First-principles data

Ti2Ta2Mo3 intermetallic (space group C2/m) by DFT (r2SCAN) => worst-axis resistivity scaling figure of merit ρ_0 × λ 11.8 ×10⁻¹⁶ Ω m²
NbMo7 intermetallic (space group P4/mmm) by DFT (r2SCAN) => ⟨q_Bader⟩(Nb) 0.68 e, ⟨q_Bader⟩(Mo) -0.10 e
thorium nitride Th3N4 (space group R-3m) by DFT (r2SCAN) => calculated band gap E_g 1.78 eV [measured: band gap = 1.7 eV]
Ta6V5Ru intermetallic (space group Immm) by DFT (r2SCAN) => DOS at E_F with SOC 1.18 per eV per atom, cohesive energy with SOC 6.33 eV/atom
Sc4Sn intermetallic (space group Imma) by DFT (r2SCAN) => nearest-neighbour spacing d(Sc–Sc) 2.93 Å, nearest-neighbour bond length d(Sc–Sn) 3.09 Å
cesium titanium oxide Cs2Ti4O9 (space group C2/m) by hybrid DFT (HSE06) => calculated band gap E_g 4.85 eV
hexagonal La2O3 (space group P-3m1), tin interstitial migration, charge state 0 by DFT (r2SCAN) => migration energy for two-dimensional diffusion in the (0 0 1) plane 0.61 eV, 3D migration energy E_m (upper bound) 1.79 eV
FeRhPtZn intermetallic (space group F-43m) by DFT (r2SCAN) => nearest-neighbour bond length d(Fe–Pt) 2.61 Å, nearest-neighbour bond length d(Fe–Rh) 2.61 Å, nearest-neighbour bond length d(Rh–Zn) 2.61 Å
YNi4In6 (space group I-42m) by DFT (r2SCAN) => electric field gradient (EFG) V_zz at yttrium nuclei 6.18 ×10²¹ V/m², Y quadrupolar asymmetry parameter η_Q 0.00, electric field gradient (EFG) V_zz at nickel nuclei 2.25 ×10²¹ V/m², Ni quadrupolar asymmetry parameter η_Q 0.81, Ni quadrupolar coupling magnitude 8.79 MHz, highest-frequency Ni NQR line 4.85 MHz
ordered GeS0.8Se0.2 (space group I4/mmm) by PET-OMAD-S (machine-learned potential) => lowest ω_opt(Γ) (< 0 if imaginary) -95.81 cm-1
La4CuO7 (space group C2/m) by DFT (r2SCAN) => elastic stiffness C11 218 GPa, elastic stiffness C12 129 GPa, elastic stiffness C13 87.4 GPa, elastic stiffness C22 230 GPa, elastic stiffness C23 71.2 GPa, elastic stiffness C33 166 GPa
potassium uranium oxide K2UO4 (space group I4/mmm), (001) surface by DFT (r2SCAN) => surface ionization energy 4.16 eV